Calculated properties

L12 YPd3 [Pm-3m] by MACE-MPA-0 (a learned potential that was trained on PBE), at its own relaxed structure and not DFT's -> formation enthalpy -0.85 eV atom⁻¹ [experimental value: formation enthalpy -316 kJ/mol (direct synthesis calorimetry)]
trigonal elemental selenium [P3121, #152], n-type conduction by HSE06 with spin–orbit coupling -> Seebeck coefficient (1e+18 cm⁻³ doping, 900 K) -576 uV/K, Seebeck coefficient (1e+19 cm⁻³ doping, 900 K) -381 uV/K, Seebeck coefficient (1e+20 cm⁻³ doping, 900 K) -214 uV/K, Seebeck coefficient (1e+21 cm⁻³ doping, 900 K) -133 uV/K
Al5Ga3P5As3 [Cm, #8], neutral P monovacancy (VP) (site 1 of 5), 32-atom cell by TASK -> theoretical largest E_g near the Fermi energy 0.252 eV, theoretical energy gap between occupied and unoccupied states 0.000 eV
uranyl oxide [C2/c, #15], (1 1 1) facet by r²SCAN -> surface energy 0.45 J m-2
ScB12 (100) (Fm-3m)/AlGa3N4 (010) (Cm) [wurtzite (11-20)] interface by r²SCAN+rVV10 -> d_min (film–substrate) 1.48 Å, interface dipole 0.65 eV
Hf2Au [I4/mmm] by PBEsol with spin–orbit coupling -> bulk resistivity at room temperature 32.0 μΩ·cm
Pd8AuIn2 [C2/m] by r²SCAN -> elastic stiffness C11 231 GPa, elastic stiffness C12 135 GPa, elastic stiffness C13 106 GPa, elastic stiffness C22 204 GPa, elastic stiffness C23 136 GPa, elastic stiffness C33 241 GPa
Sn3Ga4In2 [C2/m, #12] by r²SCAN -> formation enthalpy 0.12 eV atom⁻¹